First-principles data

crystal, symmetry, case, theory, remark, result, lab value
Ag8SiTe6, "Pmn21, No. 31", -, r²SCAN+rVV10, -, theoretical least direct gap 0.79 eV; theoretical band gap with spin-orbit coupling 0.66 eV, -
thortveitite-type Mn2V2O7, -, -, r²SCAN+U+rVV10, -, theoretical least direct gap 1.15 eV, "Mn2V2O7 (phase not stated): smallest direct gap 1.75 eV (film, optical direct transition)"
HoYN2, "R-3m, No. 166", -, HSE06, 4f levels left out, theoretical least direct gap 1.46 eV, -
Ba3CuRu2O9, "C2/m, No. 12", -, HSE06, -, theoretical least direct gap 2.37 eV, -
CsKGa2H8, R-3, -, r2SCAN, -, theoretical least direct gap 5.50 eV, -
Hg4SeS3, "Pmn21, No. 31", -, HSE06, -, theoretical least direct gap 0.27 eV, -
Ca3PbH2, Cmcm, -, HSE06, -, theoretical least direct gap 0.51 eV; theoretical band gap with spin-orbit coupling 0.26 eV; theoretical least direct gap with spin-orbit coupling 0.26 eV, -
Ca3MgO4, "Cmmm, No. 65", -, HSE06, -, theoretical least direct gap 5.67 eV; theoretical band gap with spin-orbit coupling 5.60 eV, -
Na5LaW4O16, "I41/a, No. 88", -, r2SCAN, -, theoretical least direct gap 5.24 eV; theoretical band gap with spin-orbit coupling 5.20 eV, -
LiMgP, Pnma, -, HSE06, -, theoretical least direct gap 2.16 eV; theoretical band gap with spin-orbit coupling 2.15 eV, LiMgP (F-43m): band gap 2.43 eV (optical)
CsGdZnTe3, Cmcm, on the r2SCAN+rVV10 structure, HISS, -, theoretical least direct gap 2.41 eV, "band gap 2.13 eV (single crystal, single-crystal optical absorption)"
YIr2O6, "P-31m, No. 162", -, r2SCAN, -, theoretical least direct gap 0.46 eV, -